First-principles data

Q: What does r2SCAN give for rhombohedral GaMn3Zr2 (R-3m)?
A: The mean Bader basin volume V_Bader of Zr is 16.5 Å³, the mean Bader basin volume V_Bader of Mn is 16.4 Å³ and the mean Bader basin volume V_Bader of Ga is 18.6 Å³.

Task: estimate the PBEsol result for rhombohedral ordered Cd0.5Zn0.5S (R3m).
Answer: lowest zone-center optical phonon frequency (negative if imaginary) 35.00 1/cm

Task: estimate the PBEsol+D3 result for tetragonal MgCs2H4 (I4/mmm) (biaxially strained by +2.4% in the (100) plane).
Answer: atomic volume 18.9 Å³ per atom
Experiment gives unstrained MgCs2H4 (Pnma) a volume of 23.59 Å³/atom (diffraction).

Task: estimate the r2SCAN+rVV10 result for rhombohedral ErKTe2 (R-3m).
Answer: electric field gradient V_zz at K -0.94 ×10²¹ V/m², K-site field-gradient asymmetry parameter 0.00, magnitude of the K quadrupole coupling constant 1.37 MHz, maximum potassium nuclear quadrupole resonance (NQR) frequency 0.685 MHz, electric field gradient V_zz at Te -0.59 ×10²¹ V/m² and Te-site field-gradient asymmetry parameter 0.00

Task: estimate the r2SCAN result for orthorhombic NiY2Si3 (Fmmm).
Answer: yttrium 4d density of states at the Fermi energy per eV per yttrium atom 0.75, nickel 3d density of states at the Fermi energy per eV per nickel atom 0.40 and silicon 3p density of states at the Fermi energy per eV per silicon atom 0.14

Task: estimate the r2SCAN+rVV10 result for triclinic V2BaO2F8 (P-1).
Answer: number of electrons in occupied 2p states per F atom 5.6 and occupied F 2p band centre relative to the VBM -2.02 eV

Task: estimate the r2SCAN result for Y2Ag3Au (P4mm).
Answer: electronic density of states N(E_F) with SO coupling 0.36 per eV per atom

Task: estimate the r2SCAN+rVV10 result for monoclinic SmNd2Cs3S6 (C2/m).
Answer: splitting of the top two valence bands 0.00 eV